Simulation summary

| formula | space group | case | functional | remark | maximum zone-center phonon frequency (no LO-TO splitting) [1/cm] | measured |
|---|---|---|---|---|---|---|
| ErFe₂B₂ | I4/mmm, #139 | - | DFT (r2SCAN) | without LO-TO splitting | 556 | - |
| BiSbTe2S | P2/m | - | rVV10 | without LO-TO splitting | 192 | - |
| rock-salt BaO | Fm-3m | - | DFT-PBEsol | doubtful; without LO-TO splitting | 78 | highest zone-centre phonon = 146 cm⁻¹ (infrared TO mode) |
| MoAs₂ | P6̄m2, #187 | - | hybrid DFT (HSE06) | without LO-TO splitting | 333 | - |
| TaVC | Cm, #8 | - | PET-OMat-S (machine-learned potential) | without LO-TO splitting | 746 | - |
| Pt | Cmcm, #63 | - | DFT (LDA) | without LO-TO splitting | 185 | - |
| Co₄Si | I4/m, #87 | uniaxial [001] strain of -1.5%, laterally clamped | DFT-PBEsol | without LO-TO splitting | 341 | - |
| MnCr₃Se₈ | R3̄m, #166 | - | r²SCAN+rVV10 | has imaginary modes; without LO-TO splitting | 265 | - |
| Al₆WO₁₂ | R3̄, #148 | - | DFT (r2SCAN) | without LO-TO splitting | 901 | - |
| ordered Si₀.₅Sn₀.₅ | P6̄m2, #187 | under an applied pressure of 3 GPa | PET-OMAD-S (machine-learned potential) | without LO-TO splitting | 451 | - |
| TaNbN | P4/nmm, #129 | - | MACE-MPA-0 (machine-learned potential) | without LO-TO splitting | 486 | - |
| Au₃InTiTe₄ | P4̄3m, #215 | - | r²SCAN+rVV10 | without LO-TO splitting | 262 | - |
| Ta₂CrIr | P4/mmm, #123 | biaxially strained by -1.2% in the (001) plane | DFT-PBEsol | without LO-TO splitting | 275 | - |
| In₂GaN₂As | P3m1, #156 | - | DFT (LDA) | without LO-TO splitting | 596 | - |
| C₃H₅AuClN | P2₁/m, #11 | - | rVV10 | without LO-TO splitting | 3048 | - |
| TiCo₅ | Cmmm, #65 | with the lattice vectors of TiIr₅ | PET-OMat-S (machine-learned potential) | without LO-TO splitting | 155 | - |
| W2P3 | C2/m | - | PET-OMAD-S (machine-learned potential) | without LO-TO splitting | 466 | - |
| Rb₂CaMgF₆ | Fm3̄m, #225 | - | DFT (r2SCAN) | without LO-TO splitting | 479 | - |
| Cu₂ZnSiS₂Se₂ | Fmm2, #42 | biaxially strained by -3% in the (001) plane | MACE-MPA-0 (machine-learned potential) | without LO-TO splitting | 434 | - |
| BeZn₄S₅ | I4̄m2, #119 | (001) plane strained biaxially by +2.4%, remaining dimensions unchanged | PET-OMAD-S+D3(BJ) (machine-learned potential) | without LO-TO splitting | 548 | - |
| Pb3SnSe3Te | R3m | -3% biaxial strain in the (0001) plane, other dimensions held | DFT-PBEsol | without LO-TO splitting | 163 | - |
| SrAg₂Pt | Cmcm, #63 | - | DFT-PBEsol | without LO-TO splitting | 158 | - |
| NiRh₂ | Immm, #71 | - | MACE-MPA-0 (machine-learned potential) | without LO-TO splitting | 189 | - |
| Sr2CaNbO6 | C2/m | - | DFT (r2SCAN) | has imaginary modes; without LO-TO splitting | 745 | - |
| FeCoNi₅ | R3m, #160 | - | EAM (force field) | without LO-TO splitting | 310 | - |
| pyrochlore Nd₂Pt₂O₇ | - | - | DFT (r2SCAN) | without LO-TO splitting | 639 | - |
| Ca₂SnO₄ | Pbam, #55 | biaxially strained by -1.5% in the (001) plane | DFT (r2SCAN) | without LO-TO splitting | 638 | - |
| Ba₂TaSnO₆ | P4/mmm, #123 | uniaxial [110] strain of -1.5% | hybrid DFT (HSE06) | without LO-TO splitting | 634 | - |
| AlBP2 | P3m1 | at 1.5 GPa | DFT (r2SCAN) | without LO-TO splitting | 708 | - |
| LaFBr₂ | P6₃/mmc, #194 | uniaxial [112̄0] strain of +0.75% | rVV10 | without LO-TO splitting | 301 | - |
| ordered Mg₀.₄Cd₀.₆S | R3m, #160 | biaxially strained by +0.75% in the (0001) plane | DFT (r2SCAN) | without LO-TO splitting | 389 | - |
| Ca3Al2Te6 | R3 | - | DFT-PBEsol | without LO-TO splitting | 325 | - |